{"formula": "ordered Sn0.5Ge0.5Te", "sg": "No. 160", "xc": "r²SCAN+rVV10", "formation energy from the elements [eV atom⁻¹]": -0.1}
{"formula": "CsSb2Se4", "sg": "No. 2", "xc": "r²SCAN+rVV10", "ratio of bulk modulus to shear modulus": 1.78, "compressional wave velocity [km/s]": 2.68, "transverse elastic wave velocity vt [km/s]": 1.52, "mean sound velocity vm [km/s]": 1.68, "θ_Debye [K]": 160, "amorphous limit of the lattice thermal conductivity [W/m·K]": 0.32}
{"formula": "Hf2Ta2Al3", "sg": "No. 191", "xc": "r²SCAN", "transport spin polarisation Pt (negative for minority spin) [%]": 0.00, "smallest principal plasma frequency [eV]": 2.70, "intraband plasma frequency maximised over crystal directions [eV]": 3.54, "ρλ product [10⁻¹⁶ Ω m²]": 18.7, "ρλ figure of merit along the optimum axis [10⁻¹⁶ Ω m²]": 16.0, "ρλ along the worst axis [10⁻¹⁶ Ω m²]": 28.0}
{"formula": "VPdAu2", "sg": "No. 11", "xc": "r²SCAN", "ρλ product along the least favorable axis [×10⁻¹⁶ Ω m²]": 33.3}
{"formula": "Sr5Ti8Sn3O24", "sg": "Pmm2", "xc": "r²SCAN", "ρ_calc [g cm⁻³]": 4.98, "formation energy ΔEcp relative to the most competing phases [meV/atom]": 38, "cohesive energy [eV atom⁻¹]": 6.19}
{"formula": "SnS(100) (Pnma)/BN(111)B (F-43m) interface", "xc": "r²SCAN+rVV10", "interface separation energy [J m⁻²]": 0.88, "d_min (film–substrate) [angstrom]": 1.79, "interface dipole (ID) [eV]": -1.57}
{"formula": "KBaAs", "sg": "No. 216", "case": "at the lattice parameters of KBaSb", "xc": "SOGGA", "effective mass of electrons [m_0]": 0.20}
{"formula": "CsVOBr3Cl", "sg": "No. 1", "xc": "r²SCAN", "remark": "doubtful", "total (electronic + ionic) dielectric constant": 6}
{"formula": "H6FeO3F3", "sg": "No. 160", "measured": "H6FeO3F3 (tetragonal, P4/n): density = 2.3 g/cm³ (298 K)", "xc": "GGA-PBEsol", "remark": "not the ground state", "ρ_calc [g cm⁻³]": 2.223, "average nearest-neighbor distance [angstrom]": 1.202, "⟨d⟩ from the Fe site to its 6 NNs [angstrom]": 1.973}
{"formula": "Mn5ZnGa4", "sg": "No. 123", "xc": "r²SCAN", "remark": "the magnetic order is undecided", "magnetic moment [μB per atom]": 0.3}
{"formula": "MnF2", "sg": "No. 141", "measured": "MnF2 (P42/mnm): volume = 13.10 Å³/atom (diffraction)", "xc": "r²SCAN+U", "average volume per atom [Å^3/atom]": 15}
{"formula": "β-Al0.25In0.25Ga1.5O3/β-(AlxGa1−x)2O3 (x = 0.125) heterostructure on β-Al0.25Ga1.75O3(010)", "xc": "a dielectric-dependent hybrid + SOC", "CBM of β-Al0.25Ga1.75O3 relative to β-Al0.25In0.25Ga1.5O3 [eV]": 0.254, "calculated band gap of β-Al0.25In0.25Ga1.5O3 [eV]": 5.039, "calculated band gap of β-Al0.25Ga1.75O3 [eV]": 5.310}
{"formula": "Ca3Mg7Al2", "sg": "R-3m", "xc": "r²SCAN", "dNN(Mg–Al) [angstrom]": 2.89, "shortest Mg–Mg bond length [angstrom]": 3.02, "dNN(Ca–Al) [angstrom]": 3.51, "dNN(Ca–Mg) [angstrom]": 3.57}
{"formula": "MoTaSe4", "sg": "No. 187", "case": "at the lattice parameters of MoVSe4", "xc": "vdW-DF-C09", "near-Fermi-level density of states (DOS, window half-width ≈ 0.2 eV) [states/eV per atom]": 0.451}
{"formula": "Pt8Ga2Si", "sg": "C2/m", "xc": "r²SCAN", "average net Bader charge per Pt atom [e]": -0.46, "average net Bader charge per Ga atom [e]": 0.94, "average net Bader charge per Si atom [e]": 1.84}
{"formula": "La2YCBi", "sg": "No. 123", "xc": "r²SCAN+rVV10", "unscreened Drude plasma energy [eV]": 4.21, "minimum principal-axis bare plasma energy ħω_p,min [eV]": 4.13, "solar absorptance of an opaque sample [%]": 53, "fraction of daylight transmitted by a 10-nm-thick film [%]": 54, "width of the photon-energy range with hyperbolic dispersion [eV]": 0.00}
{"formula": "Ba6PS2At3", "sg": "No. 12", "xc": "r²SCAN+rVV10", "formation energy from the elements [eV atom⁻¹]": -1.8}
{"formula": "CrFe5Ni6", "sg": "No. 12", "xc": "MEAM (force field)", "average volume per atom [Å^3/atom]": 11}
{"formula": "Zr2RhPd5", "sg": "No. 55", "xc": "r²SCAN", "ε1 at 633 nm": 28, "ε″(633 nm)": 40}
{"formula": "NbRuSi", "sg": "P4/nmm", "xc": "rMS-RPBEl", "average volume per atom [Å^3/atom]": 15}
{"formula": "CuMnRhSe4", "sg": "Imma", "xc": "r²SCAN", "average volume per atom [Å^3/atom]": 20}
{"formula": "MoW2Pt12", "sg": "I4/m", "xc": "PET-MAD-S 1.6 (machine-learned potential)", "formation energy from the elements [eV atom⁻¹]": -0.3}
{"formula": "Ga2AlN2As", "sg": "No. 44", "xc": "r²SCAN", "unit-cell edge length a [angstrom]": 3.440, "b lattice parameter [angstrom]": 3.474, "length of lattice vector c [angstrom]": 14.40, "ρ_calc [g cm⁻³]": 5.197, "average nearest-neighbor distance [angstrom]": 2.045, "minimum interatomic distance [angstrom]": 1.963}
{"formula": "LiNi6O7", "sg": "R-3", "case": "double counting: following, bands: r2scan, kelvin: 600", "xc": "r²SCAN+DMFT at 600 K", "relative change in resistivity for a tenfold reduction in the assumed scattering rate [%]": 7, "electronic contribution to the thermal conductivity of the paramagnetic phase at 600 K (DMFT) [W/m·K]": 2.5}
{"formula": "ScCuAl4", "sg": "Cmcm", "xc": "r²SCAN", "ρλ product along the least favorable axis [×10⁻¹⁶ Ω m²]": 22.7}
{"formula": "Y3Mg3AgAl2", "sg": "No. 189", "xc": "r²SCAN", "optical reflectivity R at 450 nm [%]": 54, "optical reflectivity R at 550 nm [%]": 67, "optical reflectivity R at 633 nm [%]": 62, "optical reflectivity R at 650 nm [%]": 62}
{"formula": "Sc5Rh6Ga (001) surface", "sg": "No. 71", "case": "film thickness 13.3 Å", "xc": "MACE-MPA-0 (machine-learned potential)", "surface energy σ [J m⁻²]": 1.6}
{"formula": "ordered Ta0.5Nb0.5", "sg": "No. 11", "xc": "r²SCAN", "spectral position of the reflectivity minimum [nm]": 560, "reflectivity at the dip wavelength [%]": 45}
{"formula": "BaY4Au5", "sg": "P4/mmm", "xc": "r²SCAN", "dNN(Y–Au) [angstrom]": 3.00, "dNN(Ba–Au) [angstrom]": 3.50}
{"formula": "SnO2", "sg": "No. 60", "case": "temperature: 300", "measured": "SnO2 (P42/mnm): thermal conductivity = 30.3 W/(m K) (ceramic, 311 K, 98% SnO2, bulk density 6.62 g/cm3)", "xc": "Boltzmann equation in PET-OMat, on a structure that the potential relaxed and DFT didn't", "directionally averaged lattice contribution to the thermal conductivity at 300 K (MLFF + BTE) [W/m·K]": 21.61, "lattice thermal conductivity (LTC) along the highest-LTC direction, MLFF-based BTE, 300 K [W/m·K]": 24.08, "lattice thermal conductivity along the least conductive direction at 300 K (BTE, machine-learned potential) [W/m·K]": 19.14, "κL,max/κL,min at 300 K (MLIP, BTE)": 1.26, "direction-averaged LTC in the isotopically pure limit at 300 K (MLP-based phonon BTE) [W/m·K]": 22.34, "mean frequency-normalised phonon linewidth at 300 K from MLIP-based Boltzmann transport [%]": 0.83}
{"formula": "Ag4O3", "sg": "No. 141", "xc": "r²SCAN", "formation energy from the elements [eV atom⁻¹]": -0.1}
{"formula": "MnTiF6·6H2O", "sg": "R-3", "xc": "r²SCAN+U+rVV10", "remark": "without LO-TO splitting", "highest phonon wavenumber at q = 0 (without LO–TO splitting) [1/cm]": 3657}